Computed values

Compound	Symmetry	System	lab value	Theory	Remark	Result
strontium niobium oxynitride	P4$_{2}$/mcm	-	-	r2SCAN shifted to the HSE06 gap	-	RI (long-wavelength limit) 2.76; optical permittivity ε$_{opt}$ 7.63; real refractive index (589 nm) 3.27; long-wavelength Δn 0.409; birefringence at 589 nm 1.300; photon energy hν at the 1 per micron onset of direct absorption 1.44 eV
OsAgF$_{6}$	R$\bar{3}$	-	-	r2SCAN meta-GGA	-	calculated energy gap 1.55 eV
MnCa$_{3}$P$_{3}$	Imm2	-	-	r2SCAN meta-GGA	-	net spin moment 0.57 μB per atom
L10 FeNi	P4/mmm	(110)-plane biaxial strain: +1.5%	unstrained FeNi (P4/mmm): volume = 11.49 Å³/atom (diffraction)	DFT-LDA	-	mean atomic volume 10.4 Å³ per atom
Al$_{3}$Rh$_{4}$Ti	P4/mmm	-	-	r2SCAN meta-GGA	-	ω$_{p}$ 4.01 eV; Fermi velocity v$_{F}$ (rms) 4.02 ×10⁵ m/s; resistivity–mean free path product (ρλ) 14.0 ×10⁻¹⁶ Ω m²
ordered Ge$_{0.25}$Si$_{0.75}$O$_{2}$	P3$_{2}$21	start: HSE06	-	G₀W₀@HSE06 with spin-orbit coupling	-	calculated energy gap 9.30 eV
La3Cu4Ge2	C2/m	-	-	r2SCAN meta-GGA	-	shear modulus 35.0 GPa; Young's modulus E 91.4 GPa; Poisson coefficient 0.31; D$_{calc}$ 6.95 g/cc; bulk modulus (K) 77.0 GPa; universal anisotropy index (5G_V/G$_{R}$ + K$_{V}$/K$_{R}$ − 6) 0.26
Zr$_{2}$MgSc$_{2}$	P$\bar{3}$m1	-	-	r2SCAN meta-GGA	metallic, and in good metals electrons carry most of the heat	Pugh's ductility index (B/G) 1.85; longitudinal wave speed c$_{L}$ 5.19 km/s; transverse acoustic velocity 2.91 km/s; average sound velocity 3.24 km/s; T$_{Debye}$ 334 K; minimum lattice thermal conductivity 0.74 W/(m K)